{"formula": "BaCuSe2O6 (C2/c, 40 atoms per cell, diffraction)", "source": "measured", "unit cell volume [Å³]": 658.8}
{"formula": "Li (Im-3m, 2 atoms per cell, 77 K, diffraction)", "source": "measured", "unit cell volume [Å³]": 42.88}
{"formula": "C9H8N2O2S (P21, 44 atoms per cell, 160 K, diffraction)", "source": "measured", "unit cell volume [Å³]": 470.3}
{"formula": "C8HBrF5N2 (P-1, 34 atoms per cell, 100 K, diffraction)", "source": "measured", "unit cell volume [Å³]": 423.5}